{"compound": "ScMg6Zn6", "space_group": "Immm", "method": "DFT (r2SCAN)", "plasma frequency [eV]": 4.80, "square root of the mean-square Fermi velocity [×10⁵ m/s]": 7.71, "interconnect figure of merit ρλ [×10⁻¹⁶ Ω m²]": 17.8, "smallest principal plasma frequency [eV]": 3.96, "maximum plasma frequency [eV]": 5.65, "resistivity × MFP along the best axis [×10⁻¹⁶ Ω m²]": 13.3}
{"compound": "BaZnAl3", "space_group": "I4mm", "method": "DFT (r2SCAN)", "plasma frequency [eV]": 4.50, "square root of the mean-square Fermi velocity [×10⁵ m/s]": 7.21, "interconnect figure of merit ρλ [×10⁻¹⁶ Ω m²]": 18.7, "smallest principal plasma frequency [eV]": 3.47, "maximum plasma frequency [eV]": 4.94, "resistivity × MFP along the best axis [×10⁻¹⁶ Ω m²]": 16.5}
{"compound": "La2Pt3Si", "space_group": "Pmm2", "method": "DFT (r2SCAN)", "plasma frequency [eV]": 3.44, "square root of the mean-square Fermi velocity [×10⁵ m/s]": 4.33, "interconnect figure of merit ρλ [×10⁻¹⁶ Ω m²]": 18.9, "smallest principal plasma frequency [eV]": 3.11, "maximum plasma frequency [eV]": 3.86, "resistivity × MFP along the best axis [×10⁻¹⁶ Ω m²]": 15.8}
{"compound": "Ni5SnGe", "space_group": "P4/mmm", "method": "DFT (r2SCAN)", "plasma frequency [eV]": 2.87, "square root of the mean-square Fermi velocity [×10⁵ m/s]": 4.59, "interconnect figure of merit ρλ [×10⁻¹⁶ Ω m²]": 28.7, "smallest principal plasma frequency [eV]": 2.75, "maximum plasma frequency [eV]": 3.09, "resistivity × MFP along the best axis [×10⁻¹⁶ Ω m²]": 25.4}
{"compound": "Ba3Cu2", "space_group": "P4/mbm", "method": "DFT (r2SCAN)", "plasma frequency [eV]": 2.14, "square root of the mean-square Fermi velocity [×10⁵ m/s]": 3.42, "interconnect figure of merit ρλ [×10⁻¹⁶ Ω m²]": 38.2, "smallest principal plasma frequency [eV]": 2.00, "maximum plasma frequency [eV]": 2.40, "resistivity × MFP along the best axis [×10⁻¹⁶ Ω m²]": 30.6}
{"compound": "Rh2IrPt2", "space_group": "Immm", "method": "DFT (r2SCAN)", "plasma frequency [eV]": 7.27, "square root of the mean-square Fermi velocity [×10⁵ m/s]": 4.74, "interconnect figure of merit ρλ [×10⁻¹⁶ Ω m²]": 4.83, "smallest principal plasma frequency [eV]": 6.62, "maximum plasma frequency [eV]": 7.71, "resistivity × MFP along the best axis [×10⁻¹⁶ Ω m²]": 4.36}
{"compound": "Sc8C3O4N", "space_group": "R-3m", "method": "DFT (r2SCAN)", "plasma frequency [eV]": 3.50, "square root of the mean-square Fermi velocity [×10⁵ m/s]": 6.53, "interconnect figure of merit ρλ [×10⁻¹⁶ Ω m²]": 26.4, "smallest principal plasma frequency [eV]": 3.37, "maximum plasma frequency [eV]": 3.57, "resistivity × MFP along the best axis [×10⁻¹⁶ Ω m²]": 25.5}
{"compound": "HfTa5Mn6", "space_group": "Cmmm", "method": "DFT (r2SCAN)", "plasma frequency [eV]": 4.70, "square root of the mean-square Fermi velocity [×10⁵ m/s]": 6.36, "interconnect figure of merit ρλ [×10⁻¹⁶ Ω m²]": 15.2, "smallest principal plasma frequency [eV]": 4.43, "maximum plasma frequency [eV]": 4.85, "resistivity × MFP along the best axis [×10⁻¹⁶ Ω m²]": 14.6}
{"compound": "Fe2Pd2Au", "space_group": "C2/m", "method": "DFT (r2SCAN)", "plasma frequency [eV]": 5.74, "square root of the mean-square Fermi velocity [×10⁵ m/s]": 6.07, "interconnect figure of merit ρλ [×10⁻¹⁶ Ω m²]": 11.9, "smallest principal plasma frequency [eV]": 5.66, "maximum plasma frequency [eV]": 5.82, "resistivity × MFP along the best axis [×10⁻¹⁶ Ω m²]": 11.3}
{"compound": "BiRh2Se2", "space_group": "P2_1/m", "method": "DFT (r2SCAN)", "plasma frequency [eV]": 3.01, "square root of the mean-square Fermi velocity [×10⁵ m/s]": 3.79, "interconnect figure of merit ρλ [×10⁻¹⁶ Ω m²]": 22.7, "smallest principal plasma frequency [eV]": 2.06, "maximum plasma frequency [eV]": 3.81, "resistivity × MFP along the best axis [×10⁻¹⁶ Ω m²]": 14.6}
{"compound": "Ba4Zn3Ga", "space_group": "Pmm2", "method": "DFT (r2SCAN)", "plasma frequency [eV]": 2.39, "square root of the mean-square Fermi velocity [×10⁵ m/s]": 3.35, "interconnect figure of merit ρλ [×10⁻¹⁶ Ω m²]": 30.7, "smallest principal plasma frequency [eV]": 1.15, "maximum plasma frequency [eV]": 3.41, "resistivity × MFP along the best axis [×10⁻¹⁶ Ω m²]": 16.0}
{"compound": "BaSr4Pd2", "space_group": "Ima2", "method": "DFT (r2SCAN)", "plasma frequency [eV]": 1.80, "square root of the mean-square Fermi velocity [×10⁵ m/s]": 2.86, "interconnect figure of merit ρλ [×10⁻¹⁶ Ω m²]": 46.7, "smallest principal plasma frequency [eV]": 1.32, "maximum plasma frequency [eV]": 2.46, "resistivity × MFP along the best axis [×10⁻¹⁶ Ω m²]": 28.1}
{"compound": "LaCuAl2Si", "space_group": "I4mm", "method": "DFT (r2SCAN)", "plasma frequency [eV]": 3.16, "square root of the mean-square Fermi velocity [×10⁵ m/s]": 5.15, "interconnect figure of merit ρλ [×10⁻¹⁶ Ω m²]": 27.4, "smallest principal plasma frequency [eV]": 2.41, "maximum plasma frequency [eV]": 3.48, "resistivity × MFP along the best axis [×10⁻¹⁶ Ω m²]": 23.5}
{"compound": "Ca2Pd2Al3", "space_group": "C2/m", "method": "DFT (r2SCAN)", "plasma frequency [eV]": 4.32, "square root of the mean-square Fermi velocity [×10⁵ m/s]": 6.34, "interconnect figure of merit ρλ [×10⁻¹⁶ Ω m²]": 18.4, "smallest principal plasma frequency [eV]": 3.32, "maximum plasma frequency [eV]": 5.27, "resistivity × MFP along the best axis [×10⁻¹⁶ Ω m²]": 14.9}
{"compound": "Ba3AgAl4", "space_group": "Pmmn", "method": "DFT (r2SCAN)", "plasma frequency [eV]": 2.09, "square root of the mean-square Fermi velocity [×10⁵ m/s]": 3.99, "interconnect figure of merit ρλ [×10⁻¹⁶ Ω m²]": 49.9, "smallest principal plasma frequency [eV]": 0.78, "maximum plasma frequency [eV]": 2.95, "resistivity × MFP along the best axis [×10⁻¹⁶ Ω m²]": 27.9}
{"compound": "Ti2Pt3Al", "space_group": "Cmmm", "method": "DFT (r2SCAN)", "plasma frequency [eV]": 2.56, "square root of the mean-square Fermi velocity [×10⁵ m/s]": 2.36, "interconnect figure of merit ρλ [×10⁻¹⁶ Ω m²]": 20.5, "smallest principal plasma frequency [eV]": 2.48, "maximum plasma frequency [eV]": 2.64, "resistivity × MFP along the best axis [×10⁻¹⁶ Ω m²]": 19.6}
{"compound": "PdPt4Cu", "space_group": "P4/mmm", "method": "DFT (r2SCAN)", "plasma frequency [eV]": 6.46, "square root of the mean-square Fermi velocity [×10⁵ m/s]": 4.02, "interconnect figure of merit ρλ [×10⁻¹⁶ Ω m²]": 6.01, "smallest principal plasma frequency [eV]": 5.64, "maximum plasma frequency [eV]": 6.84, "resistivity × MFP along the best axis [×10⁻¹⁶ Ω m²]": 5.33}
{"compound": "Y5Al2Sb2", "space_group": "Cmce", "method": "r2SCAN+rVV10", "plasma frequency [eV]": 1.28, "square root of the mean-square Fermi velocity [×10⁵ m/s]": 2.09, "interconnect figure of merit ρλ [×10⁻¹⁶ Ω m²]": 69.4, "smallest principal plasma frequency [eV]": 1.04, "maximum plasma frequency [eV]": 1.48, "resistivity × MFP along the best axis [×10⁻¹⁶ Ω m²]": 52.0}
{"compound": "Sr2PdAu3As4", "space_group": "P-4m2", "method": "DFT (r2SCAN)", "plasma frequency [eV]": 3.85, "square root of the mean-square Fermi velocity [×10⁵ m/s]": 5.74, "interconnect figure of merit ρλ [×10⁻¹⁶ Ω m²]": 20.7, "smallest principal plasma frequency [eV]": 2.58, "maximum plasma frequency [eV]": 4.35, "resistivity × MFP along the best axis [×10⁻¹⁶ Ω m²]": 16.9}
{"compound": "LaCuAl2", "space_group": "Cmcm", "method": "DFT (r2SCAN)", "plasma frequency [eV]": 4.25, "square root of the mean-square Fermi velocity [×10⁵ m/s]": 4.85, "interconnect figure of merit ρλ [×10⁻¹⁶ Ω m²]": 13.7, "smallest principal plasma frequency [eV]": 2.89, "maximum plasma frequency [eV]": 4.87, "resistivity × MFP along the best axis [×10⁻¹⁶ Ω m²]": 10.4}
{"compound": "La2AgIn7", "space_group": "P4mm", "method": "DFT (r2SCAN)", "plasma frequency [eV]": 3.17, "square root of the mean-square Fermi velocity [×10⁵ m/s]": 6.24, "interconnect figure of merit ρλ [×10⁻¹⁶ Ω m²]": 32.7, "smallest principal plasma frequency [eV]": 1.74, "maximum plasma frequency [eV]": 3.68, "resistivity × MFP along the best axis [×10⁻¹⁶ Ω m²]": 25.2}
{"compound": "Sc3ZrAu4", "space_group": "R-3m", "method": "DFT (r2SCAN)", "plasma frequency [eV]": 4.30, "square root of the mean-square Fermi velocity [×10⁵ m/s]": 3.96, "interconnect figure of merit ρλ [×10⁻¹⁶ Ω m²]": 11.6, "smallest principal plasma frequency [eV]": 4.20, "maximum plasma frequency [eV]": 4.49, "resistivity × MFP along the best axis [×10⁻¹⁶ Ω m²]": 10.6}
{"compound": "Ce3Ni2Si8", "space_group": "Cmmm", "method": "DFT (r2SCAN)", "plasma frequency [eV]": 2.62, "square root of the mean-square Fermi velocity [×10⁵ m/s]": 3.10, "interconnect figure of merit ρλ [×10⁻¹⁶ Ω m²]": 26.5, "smallest principal plasma frequency [eV]": 1.72, "maximum plasma frequency [eV]": 2.98, "resistivity × MFP along the best axis [×10⁻¹⁶ Ω m²]": 21.1}
{"compound": "hcp In", "space_group": "P6_3/mmc", "method": "DFT (r2SCAN)", "plasma frequency [eV]": 10.35, "square root of the mean-square Fermi velocity [×10⁵ m/s]": 15.6, "interconnect figure of merit ρλ [×10⁻¹⁶ Ω m²]": 7.35, "smallest principal plasma frequency [eV]": 10.05, "maximum plasma frequency [eV]": 10.92, "resistivity × MFP along the best axis [×10⁻¹⁶ Ω m²]": 6.60, "experimental value": "In (I4/mmm): plasma energy = 10.9 eV (unrestricted Drude plus two-Lorentz fit)"}